First-principles data

With r2SCAN+rVV10, we obtain for La4CBiTe [Cmcm] a Fermi-level DOS including spin-orbit effects of 0.59 per eV per atom.
Calculations on CoTe2 [Pa-3] with r²SCAN yield a principal EFG component Vzz at the Co site of -2.93 ×10²¹ V/m², a cobalt electric field gradient (EFG) asymmetry parameter of 0.00, a size of the Co NMR quadrupolar coupling CQ of 29.7 MHz, a frequency of the uppermost Co NQR line of 6.37 MHz, a principal EFG component Vzz at the Te site of 32.3 ×10²¹ V/m² and a tellurium electric field gradient (EFG) asymmetry parameter of 0.00.
Calculations on Au2GeSSe2 [Cmc21] with evGW0@r2SCAN yield a calculated minimum vertical band gap of 2.053 eV.
Calculations on VNbP [Pnma] with r²SCAN yield a plasma frequency along the a axis of 4.7 eV, a plasma frequency along the b axis of 4.0 eV and a plasma frequency ωp along c of 3.9 eV.
Calculations on NdCo2Si2 [I4/mmm] with r²SCAN yield an average Bader volume of Nd of 17.9 Å³, an average Bader volume of Co of 13.8 Å³ and an average Bader volume of Si of 15.5 Å³.
With GGA-PBEsol, we obtain for ZrCoGa5 [P4/mmm] (on the lattice of LuCoGa5) a nearest-neighbor distance averaged over all atoms of 2.564 angstrom and a mean distance d_avg of the 12 nearest atoms from the Zr site of 2.900 angstrom.
Calculations on InPt8Sr3 [R3m] with r²SCAN yield a N(EF) of 0.37 per eV per atom.
Calculations on PtPd2Mg3Sc3 [P-62m] with r²SCAN yield a minimum Mg–Pt interatomic distance of 2.67 angstrom, a minimum Mg–Pd interatomic distance of 2.69 angstrom and a minimum Sc–Pt interatomic distance of 2.86 angstrom.
With r²SCAN, we obtain for SrRaGe [Pnma] a volumetric mass density of 5.58 g cm⁻³, a decomposition energy (negative if stable) of -22 meV atom⁻¹ and a crystal binding energy relative to isolated atoms of 2.96 eV atom⁻¹.
With r²SCAN, we obtain for RuNa2O3 [C2/c] (remark: without LO-TO splitting) a highest Γ-point phonon frequency of 584 1/cm.
Calculations on Cu2PdSr2 [C2/c] with r²SCAN yield a real part ε1 of the complex permittivity for 633 nm light of -3.2 and an imaginary dielectric function ε2(633 nm) of 10.
With r2SCAN+rVV10, we obtain for Ni5V [P4/mmm] (remark: doubtful: it includes the strain energy of another functional's geometry) a formation enthalpy of -0.05 eV atom⁻¹.
With r²SCAN, we obtain for Bi16O25 [I-42m] a magnetic moment of 0.05 μB/atom.
Calculations on FeKH4P4O14 [P-1] with r2SCAN+U+rVV10 yield an elastic constant C11 of 74.3 GPa, an elastic constant C12 of 22.1 GPa, an elastic constant C13 of 30.2 GPa, an elastic constant C22 of 83.8 GPa, an elastic constant C23 of 33.8 GPa and an elastic constant C33 of 76.9 GPa.
Calculations on Pt2SrBaO6 [Amm2] (using the BaCaPt2O6 cell parameters) with GGA-PBEsol (remark: doubtful) yield a low-frequency dielectric constant of 13.3.
With r²SCAN, we obtain for ordered Zr0.75Ti0.25N [Pm-3m] a reflectance (λ = 450 nm) of 47 %, a reflectance (λ = 550 nm) of 90 %, a reflectance (λ = 633 nm) of 92 % and a reflectance (λ = 650 nm) of 92 %.
With optB88-vdW, we obtain for P-phase NbNaO3 a cell volume per atom of 12.0 Å^3/atom. As measured, it has a volume of 11.88 Å³/atom (diffraction).
With DFT-LDA, we obtain for ordered Mg0.5Zn0.5O [P-4m2] an excess enthalpy over a mechanical mixture of F-43m ZnO and F-43m MgO of -12.40 meV atom⁻¹.
With r²SCAN, we obtain for Sc5NCl8 [C2/m] a current spin polarization of 23 %.
With r²SCAN, we obtain for PbCsAsSe3 [P2_13] a volumetric mass density of 4.66 g cm⁻³, a decomposition energy (negative if stable) of 25 meV atom⁻¹ and a crystal binding energy relative to isolated atoms of 3.03 eV atom⁻¹.
Calculations on the (101) surface of Al8Mn4Pr [I4/mmm] (terminated by PrMn2Al2 over Al and, on the other side, terminated by Al over Al and Mn2Al2) with r²SCAN yield an average surface energy of the two slab faces of 1.54 J m⁻² and a mean tensile surface stress τ (in-plane average) of 0.3 N/m.
Calculations on WYSrBaO6 [P2] with HSE yield a calculated energy gap of 0.97 eV.
With r2SCAN+rVV10 shifted to the HSE06 gap, we obtain for C8H4CuN2O4 [Pnma] a calculated absorption onset relative to the band gap of 0.00 eV, a lowest photon energy with direct absorption coefficient α_dir ≥ 10 μm⁻¹ of 2.26 eV, a direct absorption coefficient at 589 nm of 0.00 per μm and a theoretical maximum power conversion efficiency of a 0.5 μm thick solar cell from direct absorption of 17.2 %.
With r2SCAN+rVV10, we obtain for amorphous Al47B34Si19 oxynitride with 5% N (remark: a learned potential made the glass) a longitudinal sound velocity of 6.67 km/s and a transverse speed of sound of 3.85 km/s.
Calculations on silicon incorporated on the gallium sublattice (Si_Ga) in BaGaBO3F2 [P6_3/m] with r2SCAN with HSE06 band edges yield a zero-phonon energy for hole capture at a centre of charge 0 of 6.16 eV, a dFC (hole capture, initial charge state 0) of 2.49 eV, a ⟨ħω⟩ (h⁺ capture, initial q = 0) of 56 meV, a HR factor S, lower limit (h⁺ capture, charge state 0) of 44.6, a classical barrier ΔEb for non-radiative hole capture in the 0 charge state of 1.36 eV and a PL peak position for radiative hole capture by the 0 charge state of 3.67 eV.
With GGA-PBEsol, we obtain for Mg2SiO4 [P-3m1] (uniaxially strained by -1.2% along [1-100]) a strain-induced change in total energy of 0.663 meV atom⁻¹ and an axial stress under uniaxial loading (tensile positive) of -1.717 GPa.
Calculations on OsTiP [P-62m] with PBEsol + spin-orbit coupling yield a transition temperature Tc calculated with μ* set to 0.10 of 14 K and a transition temperature Tc calculated with μ* set to 0.16 of 10 K.
Calculations on LuPrSe3 [Cmcm] with GGA-PBE yield a lattice parameter a of 4.051 angstrom, a unit cell dimension b of 13.168 angstrom and a unit-cell parameter c of 10.004 angstrom. Measurements on it find a = 4.005, b = 12.996, c = 9.865 Å (single crystal, 193 K, single-crystal X-ray diffraction, on the paper's own axes).
With r2SCAN+rVV10, we obtain for CrRhTe4 [P2/m] a magnetic moment of 0.00 μB/atom.
With r²SCAN, we obtain for Ga3LaSrO7 [Cmm2] (calculated at 300 K) a third-order anharmonic force in classically sampled thermal configurations as a percent of the harmonic force of 17, a percentage of the inverse lifetime of heat-carrying phonons due to four-phonon collisions of 25 and a percentage of κ_lat carried by phonon coherences of 38.
Calculations on molybdenum incorporated on the niobium sublattice (Mo_Nb) in Pd3Nb2Se8 [Pbam] with r2SCAN with HSE06 band edges (remark: further charges may be stable) yield a (+/0) thermodynamic transition level above the valence band edge of 0.76 eV and a (+/0) thermodynamic transition level below the conduction band edge of 0.25 eV.
With r2SCAN+rVV10, we obtain for GaGeSe3 [P-31m] (calculated at 300 K) a third-order anharmonic force in classically sampled thermal configurations as a percent of the harmonic force of 17, a percentage of the inverse lifetime of heat-carrying phonons due to four-phonon collisions of 6 and a percentage of κ_lat carried by phonon coherences of 9.